First-principles data

Task: estimate the DFT (PBEsol) result for rhombohedral In5 N4 P1 (#160) (ε_[11-20] = +1%, uniaxial).
Answer: volume 17 Å³/atom

Task: estimate the DFT (r2SCAN) result for monoclinic ordered BeSiSb1.5P0.5 (#5).
Answer: volume 22 Å³/atom

Q: What does PET-OMAD-S (machine-learned potential) give for rhombohedral Ba2 Bi1 I1 (#166)?
A: The volume is 45 Å³/atom.

Task: estimate the hybrid DFT (HSE06) result for SbB4P3As2 (R3m) (at 6 GPa).
Answer: volume 14 Å³/atom

Q: What does DFT (r2SCAN) give for orthorhombic AgCNS (biaxial ε_∥ = -3%, (001) plane)?
A: The volume is 20 Å³/atom.
In the lab, unstrained AgCNS (Pnnm) shows a volume of 20.16 Å³/atom (diffraction).

Q: What does r²SCAN+rVV10 give for orthorhombic Mg1 O3 Te1 (#61)?
A: The volume is 14 Å³/atom.

Task: estimate the r²SCAN+rVV10 result for Sn4GeSe5 (I4).
Answer: volume 26 Å³/atom

Task: estimate the MACE-MPA-0 (machine-learned potential) result for MnFe (R-3m).
Answer: volume 11 Å³/atom

Task: estimate the PET-MAD-S 1.6 (machine-learned potential) result for trigonal Ge1 Se1 Sn2 Te2 (#156) (biaxial ε_∥ = -2%, (0001) plane).
Answer: volume 30 Å³/atom

Task: estimate the hybrid DFT (HSE06) result for PdNiAuIn (Pmmm) (-1% biaxial strain in the (001) plane).
Answer: volume 15 Å³/atom

Task: estimate the DFT (r2SCAN) result for orthorhombic Cs1 Nb4 S4 Ta26 (#69).
Answer: volume 19 Å³/atom

Q: What does r²SCAN+rVV10 give for monoclinic C10H12FNO3 (#4)?
A: The volume is 9 Å³/atom.